| compound | unit cell volume, measured |
|---|---|
| ScH3Br3N (P-1, Z = 4, 293 K, diffraction) | 627.8 Å³, or 19.62 Å³ per atom |